First-principles data

BaCuVSe4 in I-4, #82, element: Ba / a learned potential, harmonic, at constant volume, on a structure that the potential relaxed and DFT didn't / harmonic heat capacity at 298 K by a learned potential 163.8 J/(mol K)
NaLi3Zr2F12 in I41/acd, element: Na / a learned potential, harmonic, at constant volume, on a structure that the potential relaxed and DFT didn't / harmonic heat capacity at 298 K by a learned potential 367 J/(mol K)
RhPt2Al2 in I4/mmm / PET-MAD, harmonic, at constant volume, on a structure that the potential relaxed and DFT didn't / harmonic heat capacity at 298 K by a learned potential 114.0 J/(mol K)
Na2NiIrH6 in Fm-3m, #225, element: H / PET-OMat, harmonic, at constant volume, on a structure that the potential relaxed and DFT didn't / harmonic heat capacity at 298 K by a learned potential 140 J/(mol K)
Ca3B2AsH9 in P21, #4 / a learned potential, harmonic, at constant volume, on a structure that the potential relaxed and DFT didn't / harmonic heat capacity at 298 K by a learned potential 192 J/(mol K)
gadolinium oxyfluoride (GdOF) in Pnma, #62 / a learned potential, harmonic, at constant volume, on a structure that the potential relaxed and DFT didn't / harmonic heat capacity at 298 K by a learned potential 63.3 J/(mol K)
Ba3In2N4 in Pnna, #52 / a learned potential, harmonic, at constant volume, on a structure that the potential relaxed and DFT didn't / harmonic heat capacity at 298 K by a learned potential 196.2 J/(mol K)
La2Be2TiO7 in P-421m, #113 / a learned potential, harmonic, at constant volume, on a structure that the potential relaxed and DFT didn't / harmonic heat capacity at 298 K by a learned potential 212 J/(mol K)
LiH3SeO5 in Cc, #9 / a learned potential, harmonic, at constant volume, on a structure that the potential relaxed and DFT didn't / harmonic heat capacity at 298 K by a learned potential 137 J/(mol K)
TlCaF3 in C2/m, #12 / a learned potential, harmonic, at constant volume, on a structure that the potential relaxed and DFT didn't / harmonic heat capacity at 298 K by a learned potential 113.0 J/(mol K)
KAg2P4 in I4/mmm, element: K / a learned potential, harmonic, at constant volume, on a structure that the potential relaxed and DFT didn't / harmonic heat capacity at 298 K by a learned potential 156.8 J/(mol K)
ZrPd2Zn in P63/mmc, #194 / a learned potential, harmonic, at constant volume, on a structure that the potential relaxed and DFT didn't / harmonic heat capacity at 298 K by a learned potential 95.2 J/(mol K)
Na5GeP3O12 in R32, #155 / PET-MAD, harmonic, at constant volume, on a structure that the potential relaxed and DFT didn't / harmonic heat capacity at 298 K by a learned potential 370 J/(mol K)
Mn2BiSb in P-6m2, #187 / a learned potential, harmonic, at constant volume, on a structure that the potential relaxed and DFT didn't / harmonic heat capacity at 298 K by a learned potential 96.4 J/(mol K)
BaMg2P2 in I4/mmm, element: Ba / a learned potential, harmonic, at constant volume, on a structure that the potential relaxed and DFT didn't / harmonic heat capacity at 298 K by a learned potential 112.5 J/(mol K)
Na3VSe2S2 in Cc, #9 / a learned potential, harmonic, at constant volume, on a structure that the potential relaxed and DFT didn't / harmonic heat capacity at 298 K by a learned potential 185.6 J/(mol K)
Cs3GeI3Br2 in Amm2, #38 / a learned potential, harmonic, at constant volume, on a structure that the potential relaxed and DFT didn't / harmonic heat capacity at 298 K by a learned potential 221.4 J/(mol K)
HfZrN in Cmmm / a learned potential, harmonic, at constant volume, on a structure that the potential relaxed and DFT didn't / harmonic heat capacity at 298 K by a learned potential 62.4 J/(mol K)
K2CdSiS4 in I-42m, #121 / a learned potential, harmonic, at constant volume, on a structure that the potential relaxed and DFT didn't / harmonic heat capacity at 298 K by a learned potential 178.4 J/(mol K)
Na2CuAu3 in R-3m, #166 / PET-OMAD, harmonic, at constant volume, on a structure that the potential relaxed and DFT didn't / harmonic heat capacity at 298 K by a learned potential 144.6 J/(mol K)
SbBO3 in P21/c, #14 / a learned potential, harmonic, at constant volume, on a structure that the potential relaxed and DFT didn't / harmonic heat capacity at 298 K by a learned potential 80.0 J/(mol K)
HfBeGe in P63/mmc, #194, element: Ge / a learned potential, harmonic, at constant volume, on a structure that the potential relaxed and DFT didn't / harmonic heat capacity at 298 K by a learned potential 61.8 J/(mol K)
LiHo(CN2)2 in C2/m, #12 / a learned potential, harmonic, at constant volume, on a structure that the potential relaxed and DFT didn't / harmonic heat capacity at 298 K by a learned potential 132.0 J/(mol K)
C2S (Ca2SiO4) in P21/c, #14 / a learned potential, harmonic, at constant volume, on a structure that the potential relaxed and DFT didn't / harmonic heat capacity at 298 K by a learned potential 125.3 J/(mol K) [observed: Ca2SiO4 (Pnma): heat capacity 126.9 J/(mol K) (298.15 K, evaluated compilation)]
Ni3Pt3SnTe2 in I4mm, #107 / a learned potential, harmonic, at constant volume, on a structure that the potential relaxed and DFT didn't / harmonic heat capacity at 298 K by a learned potential 216.0 J/(mol K)
Ba2ZrTiO6 in Fm-3m, #225 / a learned potential, harmonic, at constant volume, on a structure that the potential relaxed and DFT didn't / harmonic heat capacity at 298 K by a learned potential 204 J/(mol K)
YSbF6 in Pm, #6 / a learned potential, harmonic, at constant volume, on a structure that the potential relaxed and DFT didn't / harmonic heat capacity at 298 K by a learned potential 172.0 J/(mol K)
Co2IBr5 in P41212, #92 / a learned potential, harmonic, at constant volume, on a structure that the potential relaxed and DFT didn't / harmonic heat capacity at 298 K by a learned potential 187.2 J/(mol K)
K3Au3Bi2 in R-3m, #166 / a learned potential, harmonic, at constant volume, on a structure that the potential relaxed and DFT didn't / harmonic heat capacity at 298 K by a learned potential 196.0 J/(mol K)
CsNb2O6H in Cc, #9 / a learned potential, harmonic, at constant volume, on a structure that the potential relaxed and DFT didn't / harmonic heat capacity at 298 K by a learned potential 182 J/(mol K)
BaBeSi3O8 in P3, element: Ba / a learned potential, harmonic, at constant volume, on a structure that the potential relaxed and DFT didn't / harmonic heat capacity at 298 K by a learned potential 200 J/(mol K)
Mn7O8 in Fm-3m, #225 / a learned potential, harmonic, at constant volume, on a structure that the potential relaxed and DFT didn't / harmonic heat capacity at 298 K by a learned potential 303 J/(mol K)